Within r2SCAN, Y6Pd2S in P2_1/c is found to have a magnetisation μ_0M of 0.074 T and a spin polarization ratio at the Fermi level of 7 %.
YbPuRu2 in R-3m was studied in r2SCAN, where its plutonium 5f occupation number per atom equals 5.3, its occupied Pu 5f band centre relative to E_F equals -1.39 eV, its ruthenium 4d occupation number per atom equals 7.2 and its occupied Ru 4d band centre relative to E_F equals -2.40 eV.
Within CHGNet 0.3.0 (machine-learned potential), cesium silver bismuth bromide double perovskite (+2% biaxial strain in the (111) plane) is found to have a volume of 38.2 Å^3/atom.
AcCrPuO6 in P-31c was studied in r²SCAN+U, where its V_zz(Cr) equals -0.85 ×10²¹ V/m², its electric field gradient asymmetry η at the chromium nucleus equals 0.00, its magnitude of C_Q(Cr) equals 3.07 MHz, its maximum chromium nuclear quadrupole resonance (NQR) frequency equals 1.54 MHz, its V_zz(Ac) equals -27.9 ×10²¹ V/m² and its electric field gradient asymmetry η at the actinium nucleus equals 0.00.
BiInAl2S6 in C2/c was studied in r2SCAN, where its B/G equals 2.46, its longitudinal elastic wave velocity (v_l) equals 5.04 km/s, its transverse sound velocity equals 2.59 km/s, its Debye sound velocity v_D equals 2.90 km/s, its Debye temperature θ_D equals 303 K and its theoretical minimum κ_L equals 0.70 W/(m K).
Within PET-OMat-S (machine-learned potential), Cu substituting for Ni (next to 12 Al) in Ni3Al8 in C2/m (1 in 9) is found to have an energy of substitution of 0.93 eV.
dithallium tritelluride in Cc was studied in LDA, where its volume equals 31.9 Å^3/atom. Experiment gives it a volume of 32.91 Å³/atom (diffraction).
cupric oxide in F-43m (+2.4% uniaxial strain along [110]) was studied in r2SCAN, where its lowest optical-branch frequency at the BZ center (negative for an imaginary mode) equals 314.5 cm⁻¹.